Calculated properties

Task: estimate the mBJ result for polar orthorhombic zirconium(IV) oxide (+3% shear deformation between [010] and [100]).
Answer: theoretical direct band gap 4.957 eV
In the lab, unstrained ZrO2 (monoclinic, P21/c) shows a smallest direct gap of 5.3 eV (electron energy loss spectroscopy).

Task: estimate the r²SCAN result for InGeSbO6 (space group P42nm) (at 300 K).
Answer: κ$_{ph}$ 19 W/mK, κ$_{lat}$ without phonon-isotope scattering 19 W/mK, lattice thermal conductivity at a grain size of 100 nm 11 W/mK, lattice thermal diffusivity 7.0 mm²/s, heat capacity at constant volume (C$_{v}$) 2.70 MJ/(m³ K) and heat-capacity-weighted anharmonic phonon linewidth as a percentage of frequency 1.1

Q: What does r²SCAN give for Sr$_{3}$MgGe$_{2}$ (space group No. 72) (300 K)?
A: The force from third-order IFCs as % of that from second-order IFCs at classical thermal displacements is 19, the percent of heat-carrying phonon scattering due to four-phonon processes is 9 and the coherence contribution to lattice thermal conductivity in percent is 11.

Task: estimate the r²SCAN result for CaLa$_{6}$Zn$_{2}$ (space group No. 12).
Answer: maximum ρλ over the transport axes 31.7 ×10⁻¹⁶ Ω m² and spin polarization of the current 6 %